- trigonal MgCd₂Zn₃Te₆ in P3m1: r2SCAN average electron effective mass 0.12 mₑ
- Pnma PtSi(100)/P6₃mc AlN(10-10) stack: r2SCAN+rVV10 (remark: this method failed a lab check: work of separation) work of separation W_sep 2.20 J m-2
- YbAl3(BO3)4 in R32: r2SCAN elastic stiffness constant C11 407 GPa, elastic stiffness constant C12 226 GPa, elastic stiffness constant C13 96.6 GPa, elastic stiffness constant C33 278 GPa, elastic stiffness constant C44 71.1 GPa, elastic stiffness constant C14 32.1 GPa
- Pt₃Se₄Te₂, neutral vacancy on the Se sublattice (VSe) (site 1 of 4) in a sheet, 27-atom cell, from the pure elements: LDA (remark: doubtful: it includes the strain energy of another functional's geometry) E_form 2.1 eV
- orthorhombic SrTa₂N₄ in Cmcm: r2SCAN Sr-site Vzz -7.14 ×10²¹ V/m², EFG asymmetry parameter η at the Sr site 0.14, magnitude of e²qQ/h at the Sr site 52.6 MHz, highest nuclear quadrupole resonance frequency of strontium 8.76 MHz, Ta-site Vzz 15.1 ×10²¹ V/m², EFG asymmetry parameter η at the Ta site 0.57
- Y3Au3Bi4 in I-43d: r2SCAN net spin moment 0.0 μB/atom
- Pd4Cu in I4/mmm, Ni substituting for Cu, 1 in 5: r2SCAN a 2.759 Å, c lattice constant 18.73 Å, ⟨dNN⟩ (dopant site, 12-fold coordination) 2.649 Å, relative variation of the volume per atom -0.029 %
- In2B2N3As in Imm2: HLE16 (remark: doubtful: the gap is so narrow that the bands may be inverted) directional harmonic mean hole mass ⟨1/mh*⟩⁻¹ 0.219 mₑ
- zinc-blende ZnSe in F-43m, Al on Zn's site next to Cl on Se's site: HSE06 metastable charge-state transition level (+2/+1) referenced to the VBM 2.41 eV, metastable charge-state transition level (+2/+1) under the CBM 0.01 eV
- tetragonal YPt₂Ag in I4/mmm: BEEF-vdW lowest zone-center optical phonon frequency (negative if imaginary) 96.59 cm⁻¹
- Cmcm LaRh(010)/Pnma GdScO₃(001) stack: r2SCAN+rVV10 (remark: this method failed a lab check: work of separation) work of separation W_sep 1.15 J m-2
- tetragonal La₄Bi₂Te in I-42d: r2SCAN+rVV10 unscreened Drude ħω_p 1.69 eV, position of the lowest plasmon resonance 11.40 eV, solar absorptance αs (opaque) 54 %, VLT (10 nm film) 51 %, width of the hyperbolic region 0.00 eV, average interband ε₂ between 800 and 2500 nm 30
- hexagonal ScAgSn(10-10) in P6₃mc, 15.8 Å film: PBEsol work function φ 4.6 eV
- trigonal DyFeTeO₆ in P-31c: r2SCAN+U volume 12 Å³/atom
- rhombohedral ordered Mg₀.₂₅Cd₀.₅Zn₀.₂₅Se in R3m: r2SCAN+D3(BJ) lowest zone-center optical phonon frequency (negative if imaginary) 27.06 cm⁻¹, ε∞ (isotropic average) 5.864, direction-averaged n(0) 2.422
- hexagonal CaCdSi in P6₃/mmc: PBEsol B0 50 GPa
- orthorhombic Y₃Au in Pnma: r2SCAN partial DOS of Y 4d states at EF per eV and Y atom 0.95, partial DOS of Au 5d states at EF per eV and Au atom 0.060
- Sr2PdIrO6 in C2/m: r2SCAN net spin moment 0.0 μB/atom
- monoclinic Ta₄NbMo in C2/m: r2SCAN real relative permittivity (n² − k²) at 633 nm -0.89, dielectric loss factor ε″ at 633 nm wavelength 16
- Eu2HFCl2 in P21/m, 2 + 2 superlattice: SevenNet-0 (machine-learned potential) formation energy -2.4 eV per atom
- monoclinic ZnCr₂O₇ in P2₁: r2SCAN shifted to the HSE06 gap index of refraction at 589 nm for light polarized 42° from the c-axis 2.05, index of refraction along b at a wavelength of 589 nm 2.09, RI at 589 nm (vibration direction 27° from a) 2.10
- monoclinic Hg₂TcCl₈ in C2/m: r2SCAN+rVV10 modulus of the Tc atomic spin moment with SO coupling 2.01 μ_B
- monoclinic Ag₃MnF₆ in P2₁/c: r2SCAN+U elastic stiffness constant C44 13.9 GPa, elastic stiffness constant C55 13.9 GPa, elastic stiffness constant C66 10.6 GPa, elastic stiffness constant C15 3.7 GPa, elastic stiffness constant C25 1.1 GPa, elastic stiffness constant C35 12.2 GPa
- monoclinic Ni₃Sn₄ in C2/m: r2SCAN shear modulus 55 GPa, modulus of elasticity in tension 143 GPa [measured: shear modulus = 50 GPa (293 K, from Young's modulus and Poisson's ratio measured in compression), Young's modulus = 135.3 GPa]